First-principles data

1. monoclinic OsOI<sub>2</sub>Cl [C2/m]: r²SCAN+rVV10 mean atomic volume 25 Å3/atom
2. hexagonal Ag<sub>4</sub>Mg<sub>5</sub> [P6<sub>3</sub>/mcm]: r²SCAN 4d-projected local density of states at the Fermi level per eV per silver atom 0.017
3. olivine-type Mg<sub>2</sub>SiS<sub>4</sub> [Pnma], silicon monovacancy: r²SCAN with HSE06 band edges (remark: further charges may be stable) zero-phonon transition energy for electron capture by the q = +1 defect 2.41 eV, Franck–Condon shift for electron capture at charge +1 0.90 eV, mean energy of the phonons coupled to electron capture by a center of charge +1 32 meV, S (Huang–Rhys, lower bound) for e⁻ capture at q = +1 27.9, classical barrier for nonradiative electron capture in the +1 charge state 0.63 eV, vertical emission energy for radiative electron capture by the +1 state 1.51 eV
4. TaFeCo [Imma]: r²SCAN magnetization 0.93 T, DOS spin polarization at E<sub>F</sub> 18 %
5. Zn<sub>0.9375</sub>Mg<sub>0.0625</sub>O/Zn<sub>0.625</sub>Mg<sub>0.375</sub>O interface on a (0001) ZnO substrate: HSE06 + SOC CBM of the second layer relative to the first layer 0.427 eV, calculated band gap E<sub>g</sub> of the first layer 2.606 eV, calculated band gap E<sub>g</sub> of the second layer 3.341 eV
6. tetragonal PtFe<sub>2</sub>Ti [P4/mmm]: r²SCAN Ti-projected spin moment magnitude from a calculation with spin-orbit coupling 0.91 Bohr magnetons, Fe-projected spin moment magnitude from a calculation with spin-orbit coupling 2.60 Bohr magnetons, total m<sub>s</sub> (with SOC) 3.85 μB per formula unit
7. half-Heusler IrZrAs, at 600 K: r²SCAN phonon thermal conductivity 6.0 W/m·K, lattice thermal conductivity κ<sub>pure</sub> of isotopically pure material 6.0 W/m·K, lattice thermal conductivity at a grain size of 100 nm 4.1 W/m·K, lattice thermal diffusivity 2.8 mm²/s, volumetric specific heat at constant volume 2.13 MJ/(m³ K), heat-capacity-weighted phonon–phonon linewidth in per cent of frequency 1.2
8. K2Na3Pb [R-3m]: r²SCAN plasma frequency ω<sub>p</sub> 2.97 eV, √⟨v_F²⟩ 5.95 ×10⁵ m/s, ρλ 34.3 ×10⁻¹⁶ Ω m², lowest free-carrier plasma energy 2.15 eV, highest plasma frequency ω<sub>p</sub> in any direction 4.15 eV, resistivity × MFP along the best axis 18.4 ×10⁻¹⁶ Ω m²
9. Zn2SnSiP4 [I-4], Si vacancy: r²SCAN with HSE06 band edges (remark: further charges may be stable) no. of unpaired e⁻ (charge +2) 0.00, no. of unpaired e⁻ (charge +1) 1, no. of unpaired e⁻ (charge 0) 0.00, no. of unpaired e⁻ (charge -2) 0.00
10. rhombohedral zinc(II) oxide (ZnO) [R3m]: r²SCAN ε<sub>∞</sub> 4.42, ionic part of the relative permittivity 4.74, refraction index 2.10, double refraction 0.009, below-gap reflectance 0.126, optical polarizability 3.00 Å³ per formula unit; vs lab value: ZnO (P63mc): refractive index 2 (visible); ZnO (wurtzite, P63mc): electronic permittivity 3.7 (298 K); ZnO (zincite, P63mc): size of the birefringence 0.016 (at 589 nm, uniaxial positive)
11. orthorhombic NaB<sub>6</sub>C [Amm2], +3% biaxial strain in the (001) plane: HSE06 a 4.877 Å, unit-cell parameter b 9.760 Å, c-axis length 5.646 Å, density 2.469 g/cm3, avg. NN distance r<sub>NN</sub> 1.764 Å, min. B–1NN distance 1.596 Å
12. monoclinic Ga<sub>3</sub>CuIr [C2/m]: r²SCAN L* value 75, a* coordinate in CIELAB color space 2, yellowness (b*) 1, C*<sub>ab</sub> 2
13. rhombohedral cesium beryllium borate fluoride (CsBe<sub>2</sub>(BO<sub>3</sub>)F<sub>2</sub>) [R32], electrons: r²SCAN + SOC Seebeck coefficient at 900 K and a carrier concentration of 1e+18 cm⁻³ -551 μV/K, Seebeck coefficient at 900 K and a carrier concentration of 1e+19 cm⁻³ -354 μV/K, Seebeck coefficient at 900 K and a carrier concentration of 1e+20 cm⁻³ -169 μV/K
14. β-LiAl [Fd-3m], +0.75% biaxial strain in the (110) plane: r²SCAN electrical resistivity at 300 K 39 uOhm cm; vs lab value: unstrained LiAl (Fd-3m): resistivity 21 μΩ cm (295 K)
15. ottemannite ditin trisulfide [Pnma]: HSE06 calculated direct gap E<sub>g</sub>^dir 1.70 eV
16. triclinic Ge<sub>4</sub>Se<sub>3</sub>S [P-1], selenium-site fluorine, site 2i at 0.3 0.81 0.85, in the growth that favours it most: r²SCAN+rVV10 with HSE06 band edges formation energy for E<sub>F</sub> in the middle of the band gap 1.25 eV